Simulation summary

RuCo3Ag (space group R3m) (at 2 GPa) was studied in TM, where its electronic density of states near the Fermi level (within about 0.2 eV) equals 1.135 states/eV per atom, its spin polarisation near the Fermi level equals -36.77 % and its maximum local spin moment equals 1.824 Bohr magnetons.

Within r2SCAN, the U-Ru-Sn compound U2Ru2Sn (space group No. 127) is found to have a number of electrons in occupied 5s states per Sn atom of 1.2, an EF-referenced center of mass of the occupied Sn 5s partial DOS of -7.75 eV, a number of electrons in occupied 5p states per Sn atom of 2.4 and an EF-referenced center of mass of the occupied Sn 5p partial DOS of -2.98 eV.

Within r2SCAN+rVV10, KNpS3 (space group Pm-3m) is found to have a reflectivity at 450 nm of 26 %, a reflectivity at 550 nm of 23 %, a reflectivity at 633 nm of 25 % and a reflectivity at 650 nm of 26 %.

the yttrium bismuth oxide YBiO3 (space group No. 161) (for T = 300 K) was studied in r2SCAN, where its κ_lat (a axis) equals 3.4 W m⁻¹ K⁻¹, its lattice contribution to the b-axis thermal conductivity equals 3.4 W m⁻¹ K⁻¹ and its κL along c equals 3.5 W m⁻¹ K⁻¹.

In experiments on Ba2BiTaO6 (R-3), the band gap is 3.2 eV (film, 40 nm, optical absorption). Within HSE06, Ba2BiTaO6 (space group C2/m) (-4.5% uniaxial strain along [010]) is found to have a calculated lowest direct bandgap of 3.269 eV, a directionally averaged hole effective mass (harmonic mean) of 0.403 m0, a strain energy of 17.41 meV per atom and a uniaxial stress σ (positive in tension) of -7.763 GPa.

Within HSE06, MoOSeCl7 (space group No. 2) is found to have a max. abs. magnetic moment per Mo atom (within atomic spheres) of 0.37 Bohr magnetons.

Within r2SCAN, the Co-Pt compound Co4Pt (space group No. 87) is found to have a bulk modulus K of 206 GPa.

Au2PdAl (space group P4/mmm) was studied in r2SCAN, where its Al NQCC (absolute value) equals 1.57 MHz and its highest Al NQR frequency equals 0.472 MHz.

The (10-11) surface plane of yttrium scandium oxide Y3ScO6 (space group No. 148) (top layer a half layer of Y, then O, from the bulk band edges) was studied in r2SCAN, where its surface IP equals 5.58 eV.

Ba5P2O2 (space group Fmmm) was studied in r2SCAN+rVV10, where its average Bader volume of Ba equals 29.6 Å^3, its average Bader volume of P equals 46.1 Å^3 and its average Bader volume of O equals 19.2 Å^3.

the sodium cerium yttrium oxide Na2CeYO4 (space group No. 10) was studied in r2SCAN+U, where its Y–O nearest-neighbor distance equals 2.29 Å, its Ce–O nearest-neighbor distance equals 2.38 Å and its Na–O nearest-neighbor distance equals 2.52 Å.

Mn4O7F (space group P21) was studied in r2SCAN+U, where its number of electrons in occupied 3d states per Mn atom equals 4.8, its EF-referenced center of mass of the occupied Mn 3d partial DOS equals -4.77 eV, its number of electrons in occupied 2p states per O atom equals 4.9, its EF-referenced center of mass of the occupied O 2p partial DOS equals -3.92 eV, its number of electrons in occupied 2p states per F atom equals 5.6 and its EF-referenced center of mass of the occupied F 2p partial DOS equals -6.00 eV.

the rubidium tin telluride Rb2SnTe5 (space group No. 140) was studied in r2SCAN+rVV10, where its calculated Eg^dir (with SOC) equals 0.76 eV.

Within MACE-MPA-0 (machine-learned potential), TiAgCo4 (space group F-43m) is found to have an E_form of -0.05 eV/atom.

Measurements on SnNi3 (Fm-3m) find a volume of 13.37 Å³/atom (diffraction). Within r2SCAN, the Sn-Ni compound SnNi3 (space group No. 139) is found to have an average volume per atom of 12.6 Å3/atom.

Within r2SCAN+U, InGaCrF6 (space group C2) (at 300 K) is found to have a median speed of the phonons responsible for heat conduction along the hardest heat-flow direction of 1.1 km s⁻¹ and a median relaxation time τ of the heat carriers in the most thermally resistive direction of 2.8 ps.

the Ba-Mg-Au compound BaMg11Au (space group No. 12) was studied in r2SCAN, where its modulus of rigidity equals 21.1 GPa, its modulus of elasticity in tension equals 53.5 GPa, its Poisson's ratio equals 0.27, its mass density equals 3.18 g/cc, its bulk modulus under hydrostatic loading equals 38.6 GPa and its universal anisotropic index equals 0.94.

Within r2SCAN, ZrInAl2 (space group P4/mmm) is found to have a calculated band-gap energy of 0.00 eV.

Within r2SCAN, the La-Co-In compound La3CoIn (space group No. 194) is found to have a position of the reflectivity dip of 520 nm and a reflectance at the dip minimum of 52 %.

Within r2SCAN+rVV10, Ca6AsP2Cl3 (space group No. 12) is found to have an energy above the hull (EAH) of 23 meV per atom, an E_coh per atom of 4.24 eV/atom and a mass density of 2.63 g/cc.

Within r2SCAN, the Sr-Au-Zn compound SrAu5Zn2 (space group No. 71) is found to have a plasma frequency ωp of 5.34 eV, a root-mean-square Fermi velocity of 8.20 ×10⁵ m/s, a ρ·λ of 15.1 ×10⁻¹⁶ Ω m², a ħω_p,min of 4.53 eV, a maximum plasma energy ħω_p of 6.12 eV and a ρ0λ along the best axis of 11.7 ×10⁻¹⁶ Ω m².

Mg8Ga2Si (space group C2/m) was studied in r2SCAN, where its spectral width of the hyperbolic regime equals 0.00 eV and its average interband ε₂ between 800 and 2500 nm equals 33.

Within r2SCAN, Zr6BAs2 (space group No. 189) is found to have a bare Drude plasma energy of 2.31 eV, a lowest unscreened intraband plasma energy over electric-field directions of 1.34 eV, a lowest plasmon frequency of 18.36 eV, a fraction of incident sunlight absorbed by an opaque specimen of 45 %, a VLT (10 nm film) of 22 % and a spectral width of the hyperbolic regime of 0.07 eV.

the Zr-Pt-Al compound Zr2PtAl3 (space group No. 166) was studied in r2SCAN, where its volume-specific absorption cross-section σ_abs/V of a small sphere in H₂O (400–700 nm) equals 17 μm²/μm³ and its volume-specific absorption cross-section σ_abs/V of a small sphere in H₂O (700–1350 nm) equals 4.9 μm²/μm³.